At the r²SCAN level, YOF in P21/m shows a V/N of 14.1 Å³ per atom. As measured, YOF (R-3m) has a volume of 13.10 Å³/atom (diffraction).
According to r2SCAN+rVV10, YMoSbO7 in R-3 has a V/N of 14.7 Å³ per atom.